Calculated properties

At the DFT-r2SCAN level, Li4FeH6 (R-3c) shows a V/N of 7.7 A^3/atom.
At the optPBE-vdW level, hexagonal ZrO (#189) shows a V/N of 13.1 A^3/atom. As measured, ZrO (Fm-3m) has a volume of 12.33 Å³/atom (diffraction).